[r²SCAN+U] K2CoSiO4 [Pca21, no. 29]: E_above_hull = 0.0 meV atom⁻¹, volumetric mass density = 3.29 g/cc
[r2SCAN] Sc2Zn3Sn [Fmmm, no. 69]: plasma frequency = 3.48 eV, root mean square (RMS) electron velocity on the Fermi surface = 3.96 ×10⁵ m/s, interconnect figure of merit ρλ = 17.6 ×10⁻¹⁶ Ω m², minimum plasma energy ħω_p = 3.28 eV, maximum plasma energy ħω_p = 3.60 eV, resistivity scaling figure of merit ρλ for the best axis = 16.1 ×10⁻¹⁶ Ω m²
[AM05] LaIn2BiSe4 [P2/m, no. 10]: threshold energy for strong absorption (10 per micrometer) = 1.376 eV, reflectivity at 589 nm = 48.12 %, n at 589 nm = 4.518, k at 589 nm = 2.094, n at 193 nm = 0.798, k at 193 nm = 1.762
[r2SCAN] Pt5ZnP [P4/mmm], (101) surface, ending in half a plane of Pt over Pt and Pt: surface energy σ = 1.83 J/m^2
[r²SCAN+rVV10] Ba4OSe2S [Imma, no. 74]: Ba 5p orbital occupancy per atom = 6.0, centre of gravity of the occupied Ba 5p states with respect to the top of the valence band = -11.93 eV, O 2p orbital occupancy per atom = 5.4, centre of gravity of the occupied O 2p states with respect to the top of the valence band = -0.88 eV, Se 4p orbital occupancy per atom = 5.4, centre of gravity of the occupied Se 4p states with respect to the top of the valence band = -0.90 eV
[HSE06] BaSm2ZnO5 [Pnma, no. 62]: cell volume per atom = 14.6 A^3/atom [measured: volume = 14.66 Å³/atom (diffraction)]
[r2SCAN] BaYLiTe3 [P21/m, no. 11], at the lattice parameters of BaYLiSe3: conduction-band effective mass = 0.37 m₀
[HSE06] Na14Mn2O9 [P-3], (10-10) surface, ending in Na over NaO, from the bulk band edges: surface electron affinity (EA) = 1.27 eV